Calculated properties

PET-MAD-S 1.6 (machine-learned potential) gives SrCa2In3Bi6 [C2/m] a vt (polycrystal) of 1.138 km/s and a Debye temperature derived from elastic moduli of 122.5 K.

DFT-PBEsol predicts that Sn2HgO2Cl2 [C2/m] has a vt (polycrystal) of 1.380 km/s and a Debye temperature derived from elastic moduli of 165.5 K.

MACE-MPA-0 (machine-learned potential) gives orthorhombic Ag2AuCu5 [Immm] a vt (polycrystal) of 1.886 km/s and a Debye temperature derived from elastic moduli of 260.0 K.

When AgSbTe2 (alloy, Fm-3m) is measured, the transverse speed of sound is 1.629 km/s (97% dense, ultrasonic pulse-echo). WC gives AgSbTe2 [Amm2] a vt (polycrystal) of 1.607 km/s and a Debye temperature derived from elastic moduli of 179.9 K.

SevenNet-0 (machine-learned potential) predicts that hexagonal Ag3Gd3Ge2Si [P-6] has a vt (polycrystal) of 1.879 km/s and a Debye temperature derived from elastic moduli of 226.5 K.

DFT-PBEsol predicts that Co3GaGe2 [P6/mmm] has a vt (polycrystal) of 3.396 km/s and a Debye temperature derived from elastic moduli of 473.5 K.

MACE-MPA-0+D3(BJ) (machine-learned potential) predicts that cubic AsLa2N [Fd-3m] has a vt (polycrystal) of 2.384 km/s and a Debye temperature derived from elastic moduli of 279.0 K.

DFT-PBEsol gives monoclinic ordered Mg2Zn0.5Cd0.5As2 [Cm] a vt (polycrystal) of 2.087 km/s and a Debye temperature derived from elastic moduli of 255.0 K.

PET-OMAD-S (machine-learned potential) gives Ca6HfSe5S3 [Fmm2] a vt (polycrystal) of 2.760 km/s and a Debye temperature derived from elastic moduli of 310.5 K.

DFT (r2SCAN) predicts that orthorhombic B6CaCrV [Imm2] has a vt (polycrystal) of 6.500 km/s and a Debye temperature derived from elastic moduli of 1011 K.

MACE-MPA-0 (machine-learned potential) predicts that orthorhombic CoHf3Nb2Sb2Ti [Amm2] has a vt (polycrystal) of 2.337 km/s and a Debye temperature derived from elastic moduli of 291.4 K.

MACE-MPA-0 (machine-learned potential) gives trigonal ordered NdAlSi0.5Ge1.5 [P3m1] a vt (polycrystal) of 2.067 km/s and a Debye temperature derived from elastic moduli of 247.1 K.

SevenNet-0 (machine-learned potential) gives monoclinic Al2GaGeRhSc3Sn [Pm] a vt (polycrystal) of 1.948 km/s and a Debye temperature derived from elastic moduli of 247.2 K.

DFT-PBEsol predicts that PbTiSe3 [P-1] has a vt (polycrystal) of 1.442 km/s and a Debye temperature derived from elastic moduli of 166.6 K.

DFT-PBEsol predicts that monoclinic AlGaInN3 [Cm] has a vt (polycrystal) of 3.932 km/s and a Debye temperature derived from elastic moduli of 565.8 K.

PET-MAD-S 1.6+D3(BJ) (machine-learned potential) gives orthorhombic In4Nb2O16PV [Imm2] a vt (polycrystal) of 2.826 km/s and a Debye temperature derived from elastic moduli of 393.4 K.

PET-OMat-S (machine-learned potential) predicts that tetragonal Cu2InMgZr8 [I4/mmm] has a vt (polycrystal) of 2.322 km/s and a Debye temperature derived from elastic moduli of 279.7 K.

PET-OMat-S (machine-learned potential) predicts that orthorhombic CoCu4Ni3 [Fmm2] has a vt (polycrystal) of 2.603 km/s and a Debye temperature derived from elastic moduli of 388.0 K.

MACE-MPA-0+D3(BJ) (machine-learned potential) gives Cu2B2SSe3 [Pc] a vt (polycrystal) of 2.641 km/s and a Debye temperature derived from elastic moduli of 348.9 K.

PET-OMat-S (machine-learned potential) gives monoclinic Ir10TaV [C2/m] a vt (polycrystal) of 3.078 km/s and a Debye temperature derived from elastic moduli of 416.1 K.

DFT-PBEsol predicts that tetragonal ordered AlAs0.4Sb0.6 [I-4m2] has a vt (polycrystal) of 2.813 km/s and a Debye temperature derived from elastic moduli of 312.1 K.

PET-OMat-S (machine-learned potential) gives triclinic Al2N4SnZn [P1] a vt (polycrystal) of 4.130 km/s and a Debye temperature derived from elastic moduli of 594.4 K.

MACE-MPA-0 (machine-learned potential) predicts that rhombohedral Pb5Pt6Sn [R32] has a vt (polycrystal) of 1.398 km/s and a Debye temperature derived from elastic moduli of 165.6 K.

PET-OMat-S (machine-learned potential) predicts that orthorhombic CoCu10Ni5 [Cmmm] has a vt (polycrystal) of 2.632 km/s and a Debye temperature derived from elastic moduli of 390.9 K.